DFT results

rock-salt CsH
functional: AFQMC on the volume (with the RPA's size correction and r2SCAN's curve)
equilibrium volume V0 from auxiliary-field QMC: 31.29 Å³/atom
measured: volume 32.40 Å³/atom (diffraction)